formula  space group  system  functional  remark  result  observed
CoFe$_3$Mn$_2$Sc$_2$C$_2$  No. 69  -  PBEsol+DMFT  -  electronic specific heat coefficient C$_{el}$/T 87.29 mJ/(mol K²)  -
BiSc$_3$Sb$_2$  No. 15  -  r2SCAN+rVV10  -  E$_{hull}$ 5 meV per atom; crystal binding energy relative to isolated atoms 4.50 eV per atom; DOS at the Fermi level 0.15 per eV per atom; Sommerfeld parameter γ from the bare DOS at E$_F$ 2.10 mJ/(mol K²); mass per unit volume 6.33 g/cm³; formation energy with SOC -1.033 eV per atom  -
AlInPSb  No. 17  -  PET-OMAD-S (machine-learned potential)  -  lowest zone-center optical phonon frequency (negative if imaginary) 43.33 cm^-1; mean linear expansion coefficient α at 300 K 4.021 ×10⁻⁶ K⁻¹; overall Grueneisen parameter (T = 300 K) 0.492; C$_P$(T = 300 K) 91.28 J/(mol K); absolute entropy at 298.15 K 134.36 J/(mol K)  -
Y4AlS3  Cmmm  -  DFT-r2SCAN  -  E$_{hull}$ 72 meV per atom; crystal binding energy relative to isolated atoms 5.37 eV per atom; DOS at the Fermi level 0.37 per eV per atom; Sommerfeld parameter γ from the bare DOS at E$_F$ 6.96 mJ/(mol K²); mass per unit volume 4.38 g/cm³  -
MoP  No. 63  lattice fixed to that of CrP  PBEsol+DMFT  -  electronic specific heat coefficient C$_{el}$/T 2.328 mJ/(mol K²)  MoP (P-6m2): Sommerfeld coefficient = 2.38 mJ/(mol K²) (from the heat capacity, on a single crystal)
SbSe2  P-3m1  -  a learned potential, harmonic, at constant volume, without any electrons' part, on a structure that the potential relaxed and DFT didn't  -  harmonic heat capacity at 298 K by a learned potential 72.6 J/(mol K)  -
Y6CTe3Se2  C2/m  -  r2SCAN+rVV10  -  E$_{hull}$ 3 meV per atom; crystal binding energy relative to isolated atoms 5.52 eV per atom; DOS at the Fermi level 0.40 per eV per atom; Sommerfeld parameter γ from the bare DOS at E$_F$ 11.4 mJ/(mol K²); mass per unit volume 6.01 g/cm³; formation energy with SOC -1.620 eV per atom  -
Pt$_4$Pd$_7$Ni  No. 164  -  DFT-r2SCAN  -  E$_{hull}$ 30 meV per atom; crystal binding energy relative to isolated atoms 4.70 eV per atom; DOS at the Fermi level 1.34 per eV per atom; Sommerfeld parameter γ from the bare DOS at E$_F$ 37.9 mJ/(mol K²); mass per unit volume 14.84 g/cm³; formation energy with SOC -0.026 eV per atom  -
Ca$_2$BrClF$_2$  No. 99  -  r2SCAN+rVV10  -  C$_v$(50 K) 31.2 J/(mol K); C$_v$(100 K) 79.8 J/(mol K); C$_v$(200 K) 123.0 J/(mol K); C$_v$(298 K) 136.2 J/(mol K); C$_v$(600 K) 146.4 J/(mol K); C$_v$(1000 K) 148.2 J/(mol K)  -
AuNi$_2$Y$_2$  No. 65  -  PBEsol+DMFT  -  electronic specific heat coefficient C$_{el}$/T 10.415 mJ/(mol K²)  -
Ag$_2$RhMg$_6$  No. 164  (0001)-oriented surface, film 8.7 angstroms in thickness  PBEsol+DMFT  -  electronic specific heat coefficient C$_{el}$/T 7.092 mJ/(mol K²)  -
Bi2SiO5  Cmc21  -  r2SCAN, harmonic, at constant volume  -  harmonic heat capacity at 298 K by r2SCAN 150.4 J/(mol K)  -
AgSn$_4$P$_6$O$_{24}$  No. 2  -  DFT-r2SCAN  -  C$_v$(50 K) 98 J/(mol K); C$_v$(100 K) 242 J/(mol K); C$_v$(200 K) 444 J/(mol K); C$_v$(298 K) 570 J/(mol K); C$_v$(600 K) 752 J/(mol K); C$_v$(1000 K) 822 J/(mol K)  -
MoOF$_4$  No. 14  -  r2SCAN+rVV10  -  C$_v$(50 K) 31.8 J/(mol K); C$_v$(100 K) 62.4 J/(mol K); C$_v$(200 K) 97.8 J/(mol K); C$_v$(298 K) 115.8 J/(mol K); C$_v$(600 K) 138.0 J/(mol K); C$_v$(1000 K) 145.2 J/(mol K)  heat capacity = 127 J/(mol K) (298 K)
Pb$_2$PdAgPt$_4$  No. 139  -  PBEsol+DMFT  -  electronic specific heat coefficient C$_{el}$/T 10.456 mJ/(mol K²)  -
Sr6CuAg3  P21/m  -  DFT-r2SCAN  -  E$_{hull}$ 73 meV per atom; crystal binding energy relative to isolated atoms 2.45 eV per atom; DOS at the Fermi level 0.77 per eV per atom; Sommerfeld parameter γ from the bare DOS at E$_F$ 18.1 mJ/(mol K²); mass per unit volume 4.15 g/cm³  -
a-Ge$_{38}$Sb$_{22}$Te$_{40}$  -  -  r2SCAN+rVV10  a learned potential made the glass  vibrational entropy at 300 K 5.42 k_B per atom; zero-point energy per atom 21.5 meV per atom  -
AlFeSi  No. 64  -  PBEsol+DMFT at 600 K with a fixed double counting  -  magnetic-ion character at the poorer band edge in DMFT, set to 0 if gapless or if a wide band determines the gap 0.00 %; electronic heat capacity coefficient by DMFT 18.3 mJ/(mol K²)  -
Al$_7$Ru  No. 10  -  PBEsol+DMFT  -  electronic specific heat coefficient C$_{el}$/T 8.160 mJ/(mol K²)  -
Pt$_6$Pd$_5$Ni  No. 71  -  DFT-r2SCAN  -  E$_{hull}$ 17 meV per atom; crystal binding energy relative to isolated atoms 4.99 eV per atom; DOS at the Fermi level 1.27 per eV per atom; Sommerfeld parameter γ from the bare DOS at E$_F$ 35.9 mJ/(mol K²); mass per unit volume 16.45 g/cm³; formation energy with SOC -0.050 eV per atom  -
Rh2CuAl3  P4/mmm  -  PBEsol+DMFT  -  electronic specific heat coefficient C$_{el}$/T 3.576 mJ/(mol K²)  -
CuAc$_2$O$_4$  No. 139  -  r2SCAN+U, harmonic  -  ω$_{upper}$/ω$_{lower}$ of the lowest-lying phonon gap (r2SCAN+U, 1 if none) 1; zero-point vibrational energy (ZPVE) calculated with r2SCAN+U 46.0 meV per atom; vibrational entropy at 298 K (r2SCAN+U) 185.5 J/(mol K)  -
AlCoB  No. 62  -  PET-MAD, harmonic, at constant volume, on a structure that the potential relaxed and DFT didn't  -  harmonic heat capacity at 298 K by a learned potential 57.6 J/(mol K)  -
Cu3Au-type Ir$_3$Ti  -  -  PBEsol+DMFT  -  electronic specific heat coefficient C$_{el}$/T 6.960 mJ/(mol K²)  -
MgCu2-type Ni$_2$Y  -  -  PBEsol+DMFT  -  electronic specific heat coefficient C$_{el}$/T 3.093 mJ/(mol K²)  -
CrB-type CoY  -  -  PBEsol+DMFT  -  electronic specific heat coefficient C$_{el}$/T 6.486 mJ/(mol K²)  -
Al$_8$Cu$_4$Yb  No. 139  -  DFT-r2SCAN  -  50 K vibrational entropy 22 J/(mol K); 100 K vibrational entropy 95 J/(mol K); 200 K vibrational entropy 244 J/(mol K); 298 K vibrational entropy 356 J/(mol K); 600 K vibrational entropy 571 J/(mol K); 1000 K vibrational entropy 733 J/(mol K)  -
Ga$_4$Ni$_4$Y$_3$  No. 71  -  DFT-r2SCAN  -  E$_{hull}$ 57 meV per atom; crystal binding energy relative to isolated atoms 4.43 eV per atom; DOS at the Fermi level 0.66 per eV per atom; Sommerfeld parameter γ from the bare DOS at E$_F$ 17.1 mJ/(mol K²); mass per unit volume 6.72 g/cm³  -
In$_2$La$_3$  No. 127  -  DFT-r2SCAN  -  E$_{hull}$ 45 meV per atom; crystal binding energy relative to isolated atoms 3.84 eV per atom; DOS at the Fermi level 1.03 per eV per atom; Sommerfeld parameter γ from the bare DOS at E$_F$ 12.10 mJ/(mol K²); mass per unit volume 6.26 g/cm³  -
Al5PtNi2  I4/mmm  on the lattice of Fe5PtNi2  PBEsol+DMFT  -  electronic specific heat coefficient C$_{el}$/T 3.344 mJ/(mol K²)  -
amorphous Ge35Ga18Te26Se21  -  -  r2SCAN+rVV10  a learned potential made the glass  vibrational entropy at 300 K 4.94 k_B per atom; zero-point energy per atom 25.1 meV per atom  -
CoN2  Pnnm  -  PBEsol+DMFT  -  electronic specific heat coefficient C$_{el}$/T 8.616 mJ/(mol K²)  -